{"compound": "Y2TeS2", "space_group": "#164", "method": "r2SCAN+rVV10", "calculated minimum direct band gap with spin-orbit coupling [eV]": 2.26}
{"compound": "Na2Pb2InBr7", "space_group": "Imm2", "method": "r2SCAN+rVV10", "calculated minimum direct band gap with spin-orbit coupling [eV]": 1.44}
{"compound": "ZrTe2Br5", "space_group": "#12", "method": "r2SCAN+rVV10", "calculated minimum direct band gap with spin-orbit coupling [eV]": 1.19}
{"compound": "ZnBe2Te3", "space_group": "Cc", "method": "DFT (r2SCAN)", "calculated minimum direct band gap with spin-orbit coupling [eV]": 2.50}
{"compound": "Pa2Pb2S7", "space_group": "#44", "method": "DFT (r2SCAN)", "calculated minimum direct band gap with spin-orbit coupling [eV]": 0.72}
{"compound": "TaLaON2", "space_group": "#14", "method": "DFT (r2SCAN)", "calculated minimum direct band gap with spin-orbit coupling [eV]": 1.76, "experimental value": "TaLaON2 (alloy, Imma): band gap 2.0 eV (optical measurement)"}
{"compound": "SrLaAuTe3", "space_group": "Pnma", "method": "r2SCAN+rVV10", "calculated minimum direct band gap with spin-orbit coupling [eV]": 1.10}
{"compound": "Y2RaSi2S8", "space_group": "#9", "method": "DFT (r2SCAN)", "calculated minimum direct band gap with spin-orbit coupling [eV]": 3.21}
{"compound": "C18H14Te", "space_group": "C2/c", "method": "r2SCAN+rVV10", "calculated minimum direct band gap with spin-orbit coupling [eV]": 2.55}
{"compound": "KTl2AsCl6", "space_group": "R-3", "method": "r2SCAN+rVV10", "calculated minimum direct band gap with spin-orbit coupling [eV]": 3.70}
{"compound": "SnY2F8", "space_group": "#12", "method": "DFT (r2SCAN)", "calculated minimum direct band gap with spin-orbit coupling [eV]": 4.51}
{"compound": "Ga2CuLiTe4", "space_group": "#82", "method": "r2SCAN+rVV10", "calculated minimum direct band gap with spin-orbit coupling [eV]": 1.09}